Reported measurements

composition & method & unit cell volume [Å³] \\
\hline
TiCr2 (α, C15, MgCu2 type, Fd-3m, Z = 8) & experiment & 336.7 \\
LaAlSi (body-centered tetragonal, LaPtGe-type, I41md, Z = 4, powder x-ray diffraction) & experiment & 272.1 \\